{"formula": "Zn₅Ga", "sg": "P4/mmm, #123", "xc": "r²SCAN", "volume per atom [Å^3/atom]": 14.8}
{"formula": "AgHgSc₂Au₄Si₄", "sg": "Imm2, #44", "xc": "r²SCAN", "volume per atom [Å^3/atom]": 18.1}
{"formula": "(SCl₃)(ICl₄)", "sg": "P2₁/c, #14", "xc": "r2SCAN+rVV10", "volume per atom [Å^3/atom]": 27.4}
{"formula": "Sr₂CuTaO₆", "sg": "C2/m, #12", "xc": "r²SCAN", "volume per atom [Å^3/atom]": 12.8}
{"formula": "Ag3Sn2Ge3As6", "sg": "I-43m", "xc": "r²SCAN", "volume per atom [Å^3/atom]": 23.0}
{"formula": "ordered Al₀.₅Ga₀.₅N", "sg": "R3m, #160", "case": "+0.8% biaxial strain in the (0001) plane", "xc": "PET-OMAD-S+D3(BJ) (machine-learned potential)", "volume per atom [Å^3/atom]": 10.9}
{"formula": "ReRh", "sg": "Pnma, #62", "xc": "r²SCAN", "volume per atom [Å^3/atom]": 14.0}
{"formula": "2H alpha-indium sesquiselenide", "xc": "r2SCANh", "volume per atom [Å^3/atom]": 28.2, "expt.": "In2Se3 (R-3m): volume = 27.85 Å³/atom (diffraction)"}